DFT results

| crystal | symmetry | measured | theory | remark | top optical phonon [cm-1] |
|---|---|---|---|---|---|
| 18R-ZnS | R3m | ZnS (F-43m): highest zone-centre phonon = 278 cm⁻¹ (at 16 K, by Raman scattering) | PBEsol | without LO-TO splitting | 338 |